Laboratory data

formula	cell volume (experimental)
C3H4O (P-1, 32 atoms per cell, 301 K, diffraction)	292.7 Å³, or 9.15 Å³ per atom